First-principles data

MnBi2Se4 [I4_1/amd, tetragonal] by DFT-PBEsol → maximum atom-resolved spin moment 4.052 Bohr magnetons [observed: MnBi2Se4 (C2/m): ordered moment 3.45 μB (single crystal, for Mn, 4.2 K, single-crystal neutron diffraction)]
Cs2RuF6 [Fm-3m, cubic] by DFT-PBEsol → maximum atom-resolved spin moment 1.115 Bohr magnetons
CuAgCoBr4 [I-4, tetragonal], uniaxial strain ∥ [110]: +1.5% by DFT (LDA) → maximum atom-resolved spin moment 2.381 Bohr magnetons
Sr2LaRuO6 [P-1, triclinic] by DFT-r2SCAN → maximum atom-resolved spin moment 2.120 Bohr magnetons
MnGe2SeTe2 [P3m1, trigonal] by SCAN+rVV10 (remark: not the ground state) → maximum atom-resolved spin moment 4.374 Bohr magnetons
AgVS2 [R3m, rhombohedral], constrained to the NaVS2 lattice by SCAN → maximum atom-resolved spin moment 1.850 Bohr magnetons
CsOsF6 [R-3m, rhombohedral] by rSCAN → maximum atom-resolved spin moment 2.192 Bohr magnetons
NiAg2Mn2O6 [R3, rhombohedral], at 2 gigapascals by DFT-PBEsol → maximum atom-resolved spin moment 2.667 Bohr magnetons
Sr2FeNbO6 [Fm-3m, cubic] by vdW-DF-cx+U (remark: not the ground state) → maximum atom-resolved spin moment 4.300 Bohr magnetons
CoNi3Cu2 (1 1 0) surface [P4mm, tetragonal], 7.0-Å-thick slab by DFT-HSE06 (remark: doubtful: the cells may be in different spin or electronic states, so their differences needn't come from the stated change) → maximum atom-resolved spin moment 2.172 Bohr magnetons
MnAl2TiO6 [R3, rhombohedral], -1% (0001) biaxial strain by PBEsol+SOC (remark: not the ground state) → maximum atom-resolved spin moment 4.339 Bohr magnetons, maximum on-site orbital magnetic moment (absolute value) 0.002 Bohr magnetons
YMo2W2Cu3O12 [C2/m] by HSE03 (remark: doubtful: differences from other cells or methods may come from unequal k-meshes, smearings or other settings) → maximum atom-resolved spin moment 1.561 Bohr magnetons
In2VF6 [C2/m, monoclinic], spins antiparallel between neighbouring (010) planes by DFT-r2SCAN → maximum atom-resolved spin moment 1.096 Bohr magnetons
MgV2Te4 [C2/m] by DFT-r2SCAN → maximum atom-resolved spin moment 2.192 Bohr magnetons
AgNi2IO6 [R3], +1% biaxial strain in the (0001) plane by DFT-r2SCAN (remark: not the ground state) → maximum atom-resolved spin moment 1.699 Bohr magnetons, strain energy 1.910 meV per atom, average in-plane stress (tensile positive) 2.643 GPa
CrCdO6I [P-31c], spins alternating (0001) planes by DFT-r2SCAN → maximum atom-resolved spin moment 2.804 Bohr magnetons, total energy with respect to the ferromagnetically initialized calculation -0.11 meV per Cr atom